Simulation summary

Formula & Space group & Case & Method & Remark & Result & expt. \\
\hline
C$_{12}$H$_{28}$Cd$_3$N$_{30}$O$_2$ & C2, No. 5 & - & DFT-HSE06 & - & calculated electronic band gap 4.23 eV & - \\
PtGa$_2$ contact on InP(110) & - & - & r²SCAN with HSE06 band edges & this method failed a lab check: a barrier's change between two contacts on one III–V crystal; this method failed a lab check: a barrier's change between two nitrides or other such compounds on Si or Ge & Schottky barrier Φ$_n$ 0.336 eV; Schottky barrier Φ$_p$ 1.00 eV & - \\
CdP2 & I4122 & - & r²SCAN+rVV10 & - & phonon thermal conductivity κ$_{ph}$ in the direction where it is highest, from the Boltzmann equation with r2SCAN at 300 K 7.60 W m-1 K-1 & - \\
K3AlO3 & C2/m & neutral K vacancy (site 2 of 3), 28-atom cell & DFT-HSE06 & - & calculated largest gap near E$_F$ 4.025 eV; calculated energy of the lowest unoccupied state relative to the highest occupied state 0.117 eV; net μ$_{spin}$ per cell 1 μB; largest on-site spin moment 0.252 μB & - \\
RbLaW2O8 & C2/m & F on O's site, site 4i at 0.08 0 0.91 & DFT-HSE06 & further charges may be stable & (-/+) charge transition level above the VBM 4.19 eV; (-/+) charge transition level below the CBM 1.01 eV & - \\
SnC & P42/mnm & -0.5% uniaxial strain along [001] & r²SCANh & - & calculated E$_g$^dir 1.841 eV & - \\
Co$_2$P & Pnma, No. 62 & - & DFT-r2SCAN & - & shear modulus of elasticity 86.7 GPa; tensile modulus 228 GPa; ν 0.31; D$_{calc}$ 7.75 g cm⁻³; bulk modulus 195 GPa; A$_U$ 0.66 & density = 7.55 g/cm³ (X-ray) \\
Sc$_3$Co$_8$Sn & P3m1, No. 156 & - & DFT-r2SCAN & - & atomic volume 13.8 Å^3/atom & - \\
CsRbPbCl$_4$ & I4mm, No. 107 & - & r²SCAN shifted to the HSE06 gap with spin–orbit coupling & - & calculated onset–gap separation (E$_{onset}$ − E$_{gap}$) 0.00 eV; direct absorption onset at α = 10 μm⁻¹ 3.79 eV; direct absorption coefficient at 589 nm 0.00 per μm; ideal solar cell efficiency for a 0.5 μm thick absorber with direct absorption only 13.9 % & - \\
In$_4$As$_3$Te & I$\bar{4}$2m, No. 121 & - & r²SCAN+rVV10 & - & shear modulus of elasticity 9 GPa; tensile modulus 26 GPa & - \\
ScInAl$_2$N$_4$ & P$\bar{4}$m2, No. 115 & (100) biaxial strain, ε = +2.4% & DFT-PBEsol & - & minimum optical phonon frequency ω$_{min}$ at the Γ point (imaginary modes negative) 114.5 1/cm; average lattice thermal conductivity at 300 K 53.31 W m-1 K-1; κ$_{lat}$ ⊥ c at 300 K 68.82 W m-1 K-1; c-axis phonon thermal conductivity κ$_{ph}$ at T = 300 K 22.27 W m-1 K-1; average κ$_L$ at 300 K (isotopically pure) 53.47 W m-1 K-1 & - \\
BiRuSbO6 & P-31c & - & DFT-r2SCAN & - & electric field gradient V$_{zz}$ at O -8.92 ×10²¹ V/m²; η$_Q$(O) 0.26; absolute value of eQV_zz/h at the oxygen nucleus 5.52 MHz; highest O NQR frequency 1.63 MHz & - \\
TlCaCo$_2$Cl$_8$ & P$\bar{1}$, No. 2 & XPS Co 2p signal, reference: CoTe2, in space group 164 & DFT-r2SCAN & - & E$_B$ referred to the valence-band maximum (VBM) 778.96 eV; core-level ΔE$_b$ 0.90 eV; core-level shift in the initial-state approximation 0.81 eV; BE shift due to core-hole screening 0.09 eV & - \\
K(NH3)2I & C2/c & - & r²SCAN+rVV10 & - & formation energy per atom -0.62 eV/atom & - \\
cubic C(100) with a trigonal CaSb$_2$O$_6$(10$\bar{1}$2) overlayer & - & - & r²SCAN+rVV10 with HSE06 band edges & - & valence band offset of CaSb$_2$O$_6$ with respect to C -1.89 eV; conduction band offset of CaSb$_2$O$_6$ with respect to C -2.39 eV & - \\
GaAlSb2 & I-42d & Al vacancy, in the growth that favours it most & r²SCAN+rVV10 with HSE06 band edges & further charges may be stable & ΔE$_f$(q = +1) with the Fermi energy at the VBM 2.44 eV; ΔE$_f$(q = -1) with the Fermi energy at the VBM 2.71 eV; ΔE$_f$(q = -2) with the Fermi energy at the VBM 3.14 eV & - \\
alpha-Mg$_4$B$_2$S$_6$O$_{25}$ & - & - & DFT-HSE06 & - & calculated electronic band gap 8.22 eV & - \\
Li$_2$SrCoO$_4$ & I$\bar{4}$2m, No. 121 & - & r²SCAN+U & - & DOS effective mass m$_d$* of the conduction band 2.2 mₑ; CB effective density of states at 300 K 8e+19 cm^-3; energy of the next same-spin conduction band above the lowest conduction band 0.07 eV; energy distance to the bottom of the conduction band of opposite spin 3.36 eV; hole effective mass 5.0 mₑ; DOS effective mass m*$_{DOS}$ (holes) 4.5 mₑ & - \\
AlAs & - & silicon substitutional on aluminum adjacent to the aluminum vacancy & DFT-HSE06 & Si_Al–v_Al can rearrange into a lower defect; v_Al can rearrange into a lower defect & binding energy (energy cost of separating the pair) for Fermi level in the middle of the gap 0.85 eV; binding energy (energy cost of separating the pair) for Fermi level at the conduction band minimum 1.12 eV; binding energy (energy cost of separating the pair) for neutral defects 1.93 eV & - \\
InAl$_2$P$_2$Sb & I$\bar{4}$m2, No. 119 & - & SCAN & - & atomic volume 24.8 Å^3/atom & - \\
MoIr2Zn2 & Cmmm & - & DFT-r2SCAN & - & real part of the relative permittivity at 633 nm -4.4; ε″(633 nm) 31 & - \\
Zn3Se2S & Cc & Se on S's site, in the growth that favours it most & r²SCAN with HSE06 band edges & - & ΔE$_f$(q = 0) with the Fermi energy at the VBM -0.03 eV & - \\
C4H18Cl4CoN8O4 & P21/c & - & r²SCAN+rVV10 & - & shortest O–H bond length 0.98 Å; shortest N–H bond length 1.01 Å; shortest C–O bond length 1.24 Å; shortest C–N bond length 1.32 Å; shortest Co–O bond length 2.07 Å; shortest H–Cl bond length 2.16 Å & - \\
C$_4$H$_4$MnN$_8$O$_2$ & P2$_1$/c, No. 14 & - & r²SCAN+rVV10 & - & electric field gradient V$_{zz}$ at Mn -2.30 ×10²¹ V/m²; η$_Q$(Mn) 0.67; absolute value of eQV_zz/h at the manganese nucleus 18.4 MHz; highest Mn NQR frequency 5.13 MHz; electric field gradient V$_{zz}$ at O 25.5 ×10²¹ V/m²; η$_Q$(O) 0.54 & - \\
chalcopyrite CdSiAs2 & I-42d & Ru substituting for Si, 1 in 8 & DFT-HSE06 & - & calculated largest gap near E$_F$ 0.979 eV; calculated energy of the lowest unoccupied state relative to the highest occupied state 0.979 eV & undoped CdSiAs2 (I-42d): band gap = 1.55 eV \\
VCrPt$_{14}$ & P4/mmm, No. 123 & - & DFT-r2SCAN & - & atomic volume 15.0 Å^3/atom & - \\
CeHf$_3$O$_8$ & P$\bar{1}$, No. 2 & negative charge carriers (e⁻) & r²SCAN with spin–orbit coupling & The electrons are so heavy that they may hop rather than move in bands, which the calculation assumes & maximum S²σ/τ at 300 K 0.26 ×10¹⁰ W/(m K² s); maximum S²σ/τ at 600 K 0.19 ×10¹⁰ W/(m K² s); maximum S²σ/τ at 900 K 0.19 ×10¹⁰ W/(m K² s) & - \\
CO$_2$ & P4$_2$/mnm, No. 136 & at a pressure of 8 GPa & rev-vdW-DF2 & doubtful: two programs disagree under rev-vdW-DF2 & calculated E$_g$^dir 6.781 eV & - \\
Fe4Co2PtNi & P4/mmm & neutral Fe-on-Co antisite, 32-atom cell & DFT-PBEsol & - & N(E) within ~0.4 eV of E$_F$ 1.174 states/eV per atom; spin polarization P close to the Fermi level -24.27 %; net μ$_{spin}$ per cell 58.47 μB; largest on-site spin moment 2.636 μB & - \\
Ag$_2$TcBr$_6$ & R$\bar{3}$, No. 148 & - & r²SCAN+rVV10 & - & avg. Bader vol. (Ag) 20.6 Å³; avg. Bader vol. (Tc) 13.9 Å³; avg. Bader vol. (Br) 30.8 Å³ & - \\
Y5N & R-3m & - & optPBE-vdW & - & atomic volume 26.6 Å^3/atom & - \\
altaite (PbTe) & - & antisite lead on the tellurium sublattice & r²SCAN+rVV10 with HSE06 band edges & - & number of unpaired electrons in the +4 charge state 0.00; number of unpaired electrons in the +2 charge state 0.00; number of unpaired electrons in the +1 charge state 3; number of unpaired electrons in the 0 charge state 2; number of unpaired electrons in the -1 charge state 1; number of unpaired electrons in the -2 charge state 0.00 & - \\